DFT results

| crystal | symmetry | system | method | remark | result | experiment |
|---|---|---|---|---|---|---|
| tetragonal Sr2Cu2CoO2S2 | I4/mmm | - | r2SCAN and PBEsol+U | - | static εr 17 | - |
| hexagonal Hf3CuAu2Al3 | P-62m | - | r2SCAN | - | ratio of absorption cross-section to particle volume for a small sphere suspended in water at wavelengths of 400 to 700 nm 13 μm²/μm³; ratio of absorption cross-section to particle volume for a small sphere suspended in water at wavelengths of 700 to 1350 nm 4.2 μm²/μm³ | - |
| tetragonal ScHf2Ga2 | P4/mbm | - | r2SCAN | - | magnitude of e²qQ/h at the Hf site 763 MHz; highest-frequency Hf NQR line 163 MHz; Vzz(Ga) -2.65 ×10²¹ V/m²; Ga-site field-gradient asymmetry parameter 0.55; magnitude of e²qQ/h at the Ga site 10.9 MHz; highest-frequency Ga NQR line 5.74 MHz | - |
| triclinic ordered TaTe1.5S0.5 | P-1 | - | r2SCAN+rVV10 | - | ρλ figure of merit along the worst transport axis 69.5 ×10⁻¹⁶ Ω m² | - |
| monoclinic Ba3TiMo2O9 | C2 | - | r2SCAN+U | - | closest Ti–O contact distance 1.92 angstrom; closest Mo–O contact distance 2.00 angstrom; closest Ba–O contact distance 2.84 angstrom | - |
| rock-salt CaS | - | - | PBE+D3 | of the electrons alone, at long wavelengths | refr. index 2.25; birefringence Δn 0.000 | - |
| rhombohedral In2Ga3NAs4 | R3m | - | r2SCAN | - | formation energy from the elements -0.3 eV/atom | - |
| orthorhombic Ca4SbS2 | Cmcm | - | r2SCAN+rVV10 | - | magnitude of e²qQ/h at the S site 2.65 MHz; highest-frequency S NQR line 1.34 MHz | - |
| hexagonal TlTaSi3O9 | P-6c2 | - | r2SCAN shifted to the HSE06 gap | - | direct-transition absorption onset at α = 1 × 10⁴ cm⁻¹ 5.81 eV; theoretical blueshift of the absorption onset from the bandgap 0.11 eV; direct-transition absorption onset at α = 10 × 10⁴ cm⁻¹ 5.90 eV; α_dir(589 nm) 0.00 per μm; theoretical maximum power conversion efficiency of a 0.5 μm thick solar cell from direct absorption 0.0 % | - |
| rhombohedral SrCdAsI | R-3m | - | LDA | - | volume per atom 30 Å3/atom | - |
| β-PbO2 | P42/mnm | - | r2SCAN | - | ratio of absorption cross-section to particle volume for a small sphere suspended in water at wavelengths of 400 to 700 nm 7.6 μm²/μm³; ratio of absorption cross-section to particle volume for a small sphere suspended in water at wavelengths of 700 to 1350 nm 4.1 μm²/μm³ | - |
| trigonal AlSiAsSe | P3m1 | for T = 300 K | r2SCAN+rVV10 | - | frequency below which phonons contribute 50% of κL 69 cm-1; frequency below which phonons contribute 90% of κL 126 cm-1 | - |
| Fe2Pt3Ni2 | Cm | - | PBEsol | - | formation energy from the elements -0.1 eV/atom | - |
| monoclinic C10H9BrClNO2 | P21 | - | r2SCAN+rVV10 | - | Vzz(N) -8.61 ×10²¹ V/m²; N-site field-gradient asymmetry parameter 0.35; magnitude of e²qQ/h at the N site 4.25 MHz; highest-frequency N NQR line 3.56 MHz; Vzz(Br) 74.1 ×10²¹ V/m²; Br-site field-gradient asymmetry parameter 0.13 | - |
| monoclinic BeP2 | C2/c | - | r2SCAN | - | electronic dielectric constant 9.06; ionic contribution to the dielectric constant 0.27; refr. index 3.01; birefringence Δn 0.047; normal-incidence reflectivity from ε∞ 0.251; electronic contribution to the polarizability 8.24 Å³ per formula unit | - |
| La2Sn2O7(100) [Fd-3m] deposited on TlAlF4(001) [P4/mmm] | - | - | r2SCAN+rVV10 with HSE06 band edges | - | Ev(film) - Ev(substrate) 1.10 eV; Ec(film) - Ec(substrate) 0.27 eV | - |
| tetragonal Ba2Ca2P2S | I4/mmm | - | HSE06 with spin–orbit coupling | - | intrinsic Seebeck coefficient at 600 K with DOS scattering -860 μV/K; intrinsic Seebeck coefficient at 900 K with DOS scattering -590 μV/K | - |
| orthorhombic Cu3MnSe2S2 | Cmm2 | - | r2SCAN | - | average Cu Bader charge 0.52 e; average Mn Bader charge 1.03 e; average Se Bader charge -0.56 e; average S Bader charge -0.73 e | - |
| TiRuAl2 | F-43m | at 12 GPa | PBEsol | - | wavenumber of the lowest-lying optical phonon at the Brillouin zone centre (negative if imaginary) 222.6 cm-1; average lattice thermal conductivity at 300 K 21.78 W/(m·K); isotopically pure lattice thermal conductivity κ_pure at 300 K, averaged over x, y and z 22.66 W/(m·K) | - |
| Na3Ag | Pmmn | - | G₀W₀@r2SCAN | - | hot-electron lifetime at 2 eV (G0W0) 3.8 fs; electron inelastic mean free path λ at 2 eV in the G0W0 approximation 2.6 nm; electron inelastic mean free path λ at 5 eV in the G0W0 approximation 1.0 nm; τh at 2 eV (G₀W₀) 4.4 fs; G0W0 hole inelastic mean free path at 2 eV 1.6 nm | - |
| Pm-3m CuAu3(111) on P3121 GaAsO4(0001) | - | - | r2SCAN+rVV10 with HSE06 band edges | this method failed a lab check: a barrier's change between two metals on one substrate | φBn 1.40 eV; φBp 3.91 eV | - |
| tetragonal Pt4CuZn | P4/mmm | - | r2SCAN | - | D(EF) with spin-orbit interaction 0.66 per eV per atom; cohesive energy per atom with spin-orbit coupling (SOC) 4.58 eV/atom | - |
| cubic perovskite YAlO3 | Pm-3m | - | SevenNet-l3i5 (machine-learned potential) | - | wavenumber of the lowest-lying optical phonon at the Brillouin zone centre (negative if imaginary) -87.77 cm-1 | - |
| tetragonal Fe3RhAl4 | P4/mmm | - | r2SCAN | - | bulk modulus of elasticity 128 GPa | - |
| triclinic BiNiO(AsO4) | P-1 | - | r2SCAN+U shifted to the HSE06 gap | - | refractive index (589 nm, nearly ⊥ ab plane) 2.07; refractive index at 589 nm in a direction 38° from the b axis 2.10; 589 nm refractive index along an indicatrix axis inclined at 43° to a 2.14 | - |
| rhombohedral BiAs | R3m | - | r2SCAN+rVV10 | - | magnetic moment per atom 0.0 Bohr magnetons per atom | - |
| AuCu | Pm-3m | +1.2% biaxial strain in the (001) plane | EAM (force field) | - | volume per atom 14 Å3/atom | unstrained AuCu (P4/mmm): volume 14.39 Å³/atom (diffraction) |
| triclinic Ge7Si25 | P1 | hole carriers | HSE06 with spin–orbit coupling | - | thermopower S with 1e+18 carriers/cm³ at 600 K 586 μV/K; thermopower S with 1e+19 carriers/cm³ at 600 K 390 μV/K; thermopower S with 1e+20 carriers/cm³ at 600 K 204 μV/K; thermopower S with 1e+21 carriers/cm³ at 600 K 61 μV/K | - |
| Ba2BiFeO6 | Fm-3m | - | r2SCAN | - | Curie-Weiss temperature θCW -601 K | - |
| monoclinic K2EuGeSe5 | P21/c | - | rev-vdW-DF2 | - | spin moment per Eu atom 6.72 μ_B | - |
| cubic Mn2CoIn | F-43m | - | SOGGA | doubtful | magnetic moment per atom 0.5 Bohr magnetons per atom | saturation moment per atom 0.475 μB (polycrystal, 5 K, SQUID) |
| tetragonal BiAlO3 | P4mm | - | r2SCAN | - | ordinary refractive index 2.386; n (E ∥ c) 2.074 | - |